First-principles data

formula	space group	theory	remark	result	lab value
NiPtCaSi2	I-4m2	PBEsol+DMFT	-	electronic heat capacity coefficient γ 7.395 mJ/(mol K²)	-
Rh2FeTi3	Cmmm	r²SCAN	-	energy above hull 17 meV/atom; cohesive energy 5.56 eV/atom; states at Fermi level 0.73 per eV per atom; unenhanced Sommerfeld coefficient 10.26 mJ/(mol K²); density 7.84 g/cm³	-
GaV6N	R-3	PBEsol+DMFT	-	electronic heat capacity coefficient γ 29.808 mJ/(mol K²)	-
cubic TlI	-	r²SCAN+rVV10	-	vibrational entropy (50 K) 44.4 J/(mol K); vibrational entropy (100 K) 76.2 J/(mol K); vibrational entropy (200 K) 110.0 J/(mol K); vibrational entropy (298 K) 129.8 J/(mol K); vibrational entropy (600 K) 164.6 J/(mol K); vibrational entropy (1000 K) 190.0 J/(mol K)	TlI (Cmcm): standard entropy = 128 J/(mol K) (298.15 K, evaluated compilation)
amorphous boron silicon oxide (B0.54Si0.46O1.73)	-	r²SCAN+rVV10	a learned potential made the glass	vibrational entropy at 300 K 1.68 k_B per atom; zero-point energy 118 meV/atom	-
Mn2CaSr3O8	P4mm	r²SCAN+U	-	isochoric heat capacity (50 K) 38 J/(mol K); isochoric heat capacity (100 K) 120 J/(mol K); isochoric heat capacity (200 K) 231 J/(mol K); isochoric heat capacity (298 K) 281 J/(mol K); isochoric heat capacity (600 K) 329 J/(mol K); isochoric heat capacity (1000 K) 342 J/(mol K)	-
CuSbTeO6	P-31c	r²SCAN	-	energy above hull 121 meV/atom; cohesive energy 3.90 eV/atom; states at Fermi level 0.21 per eV per atom; unenhanced Sommerfeld coefficient 4.50 mJ/(mol K²); density 6.20 g/cm³; formation energy with spin-orbit coupling -1.028 eV/atom	-
Au5Pt3	Cmmm	r²SCAN	-	energy above hull 53 meV/atom; cohesive energy 4.22 eV/atom; states at Fermi level 0.47 per eV per atom; unenhanced Sommerfeld coefficient 8.88 mJ/(mol K²); density 19.64 g/cm³; formation energy with spin-orbit coupling 0.046 eV/atom	-